In experiments on InVO4 (Cmcm) at ambient pressure, the volume is 13.53 Å³/atom (diffraction). PBEsol predicts that wolframite-type indium vanadate (at 3 GPa) has a volume of 10.8 Å³/atom.

LDA predicts that AsBr2Ca4Sb (I-4m2, #119) has a volume of 27.3 Å³/atom.